Computed values

* Y2Cu3Al5 (Ibam): r2SCAN meta-GGA interband contribution to ε$_2$ at 3 eV 16, interband contribution to ε$_2$ at 5 eV 7.4
* Cd$_6$ZnSe$_3$Te$_4$ (P1), neutral $\mathrm{Se_{Te}}$ (site 2 of 4), 28-atom supercell, referenced to the pure elements: optB88-vdW (remark: doubtful: it includes the strain energy of another functional's geometry) formation energy -0.5 eV
* LaGaI (P$\bar{3}$m1): r2SCAN+rVV10 Fermi-level density of states g(E$_F$) in the presence of SOC 0.14 per eV per atom
* K2UCl5 (Pnma, orthorhombic): r2SCAN+U hull distance 0.0 meV/atom, mass density 3.62 g/cc
* Ge6TeSe5 (Cm): DFT (PBEsol) unit-cell parameter a 7.028 Å, unit-cell edge length b 11.88 Å, lattice constant c 6.856 Å, mass density 5.882 g/cc, average distance from each atom to its closest neighbor 2.672 Å, β (conventional cell) 109.0 degrees
* Ta$_6$WFe$_5$ (Cmmm): r2SCAN + spin-orbit coupling magnetic hardness parameter 3.64, upper bound on (BH)_max 17 kJ/m³, spin magnetisation 0.29 T
* KCe2I6 (P-31m): HSE06 hybrid DFT largest unsigned sphere-projected magnetic moment among cerium sites 1.29 μ_B
* Mn$_5$NiCo$_6$ (Cmmm): r2SCAN meta-GGA electronic DOS in a window of about ±0.4 eV centered on the Fermi energy 0.909 states/eV per atom, electron spin polarization in an energy window around E$_F$ -1.88 %, highest spin magnetic moment among all atomic sites 3.297 μ_B
* Rh(100)/single-layer ZrSe$_3$ junction: r2SCAN+rVV10 (remark: the sheet didn't stay whole) work per unit area to rigidly separate the interface 2.32 J/m², interfacial spacing 2.26 Å, contact work function 5.19 eV, ΔE$_{vac}$ on adding the sheet -0.279 eV
* CaRh$_3$Ga$_2$ (P6/mmm): r2SCAN meta-GGA n(Rh 4d) per atom summed over filled states 8.5, Rh 4d-band center vs. E$_F$ (occupied states) -2.14 eV, n(Ga 4s) per atom summed over filled states 1.2, Ga 4s-band center vs. E$_F$ (occupied states) -6.88 eV, n(Ga 4p) per atom summed over filled states 2.1, Ga 4p-band center vs. E$_F$ (occupied states) -3.23 eV
* La2Rh4AlGe3 (P-4m2): r2SCAN meta-GGA heat of formation -1.0 eV atom⁻¹
* AgSe$_2$O$_5$ (C2/c): r2SCAN+rVV10 c$_v$ at 298 K 0.447 kJ/(kg K)
* pyrite-type zinc disulfide, electrons in the conduction band: HSE06 + spin-orbit coupling (S²σ/τ)_max at T = 300 K 24 ×10¹⁰ W/(m K² s), (S²σ/τ)_max at T = 600 K 62 ×10¹⁰ W/(m K² s), (S²σ/τ)_max at T = 900 K 92 ×10¹⁰ W/(m K² s)
* Au3ScO6 (P-1), F on O's site, site 2i at 0.24 0.69 0.15, in equilibrium with the phases into which the crystal would decompose: r2SCAN with HSE06 band edges (remark: further charges may be stable) midgap formation energy 1.86 eV
* YWN3 (C2/c), N on W's site: r2SCAN with HSE06 band edges E$_{ZPL}$ (electron capture, initial charge 0) 2.15 eV, relaxation energy for electron capture in charge state 0 0.62 eV, average phonon energy for electron capture in charge state 0 70 meV, S (Huang–Rhys, lower bound) for e⁻ capture at q = 0 8.8, classical energy barrier to non-radiative electron capture by the defect in charge state 0 0.95 eV, emission peak energy for radiative electron capture in charge state 0 1.53 eV
* La$_4$IrSe$_3$ (Cmmm): r2SCAN+rVV10 ⟨ε$_2$^inter⟩ (800–2500 nm) 11
* Ta$_6$PdPt (Pm$\bar{3}$): revTPSS volume 17 Å^3/atom
* amorphous Ge$_{23}$Te$_9$Se$_{68}$: r2SCAN+rVV10 (remark: a learned potential made the glass) harmonic specific heat at 500 K 0.298 kJ/(kg K), harmonic specific heat at 600 K 0.300 kJ/(kg K)
* BABF (P$\bar{6}$2c), $\mathrm{V_{Al}}$: HSE06 hybrid DFT (+2/+1) level's depth below the conduction band minimum 7.44 eV, (+1/0) level relative to the valence band maximum 0.98 eV, donor ionization energy (+1/0) 7.32 eV, acceptor ionization energy (0/-1) 2.36 eV, (0/-1) level's depth below the conduction band minimum 5.95 eV
* half-Heusler MnNiSb (F$\bar{4}$3m): vdW-DF3-opt2 net magnetization 1.3 Bohr magnetons per atom [measured: saturation moment per atom 1.317 μB (half-Heusler, MgAgAs-type C1b, single crystal, 2 K, SQUID-VSM magnetometry)]
* amorphous Hf2Si2O5N2, interstitial O: HSE06 hybrid DFT (remark: this method missed its lab check in oxides; a learned potential made the glass) standard deviation over sites of the vertical charge transition level above the VBM, charge +1 to 0 0.63 eV, standard deviation over sites of the vertical charge transition level above the VBM, charge -1 to -2 0.29 eV
* Sn$_6$PTe$_3$S$_2$ (C2/m): r2SCAN+rVV10 elastic stiffness C44 40.4 GPa, elastic stiffness C55 42.0 GPa, elastic stiffness C66 25.4 GPa, elastic stiffness C15 -18.0 GPa, elastic stiffness C25 16.7 GPa, elastic stiffness C35 -1.1 GPa
* Pt$_4$Zn$_5$Ga$_2$ (P2/m): r2SCAN meta-GGA bare intraband plasma frequency ħω_p 5.75 eV, minimum principal-axis bare plasma energy ħω_p,min 5.56 eV, ħω of the lowest plasmon 13.15 eV, −Re(ε)/Im(ε) at a wavelength of 633 nm 0.73, percentage of solar radiation absorbed by an opaque slab 36 %, fraction of daylight transmitted by a 10-nm-thick film 40 %
* germanium monosulfide (R$\bar{3}$m): ωB97X calculated band gap 3.7 eV [measured: GeS (phase not stated): band gap 1.65 eV (indirect, bulk)]
* ZnBe$_2$S$_3$ (Fdd2), $\mathrm{F_{S}}$, Wyckoff 16b, (x, y, z) = (0.02, 0.42, 0.62): r2SCAN with HSE06 band edges FWHM at 300 K of the luminescence from hole capture by a centre of charge -1 0.49 eV
* CaYNi$_2$ (P4/mmm): r2SCAN+rVV10 calculated band gap 0.0 eV
* Li$_2$AlGaI$_8$ (C2), uniaxial strain ε = +0.75% along [001]: DFT (PBEsol) (remark: without LO-TO splitting) top zone-centre optical mode 338 cm-1
* CsNa2BiBr6 (R3): r2SCAN+D4 ε(0) 8
* Rb$_2$KZnF$_6$ (I4/m): r2SCAN meta-GGA bare intraband plasma frequency ħω_p 0.94 eV, ħω of the lowest plasmon 0.74 eV, width of the transparent window on the high-energy side of the plasmon 0.43 eV, percentage of solar radiation absorbed by an opaque slab 90 %, fraction of daylight transmitted by a 10-nm-thick film 97 %, width of the hyperbolic frequency range 0.13 eV
* Ba$_4$P$_2$O (001) (I4/mmm), Ba termination above P, from the bulk band edges: r2SCAN+rVV10 E$_{vac}$ − E$_{CBM}$ 2.2 eV
* Ba$_2$B$_{10}$O$_{17}$ (P$\bar{1}$): B3LYP (remark: it relaxed far from the starting structure) heat of formation -2.8 eV atom⁻¹
* Fr2AgBiBr2Cl4 (I4/mmm): r2SCAN+D3(BJ)-ATM (remark: doubtful: the cell and its end members may not have kept one structure) Fr$_2$AgBiCl$_6$–Fr$_2$AgBiBr$_6$ mixing energy (Fm$\bar{3}$m endmembers as reference) 4.705 meV/atom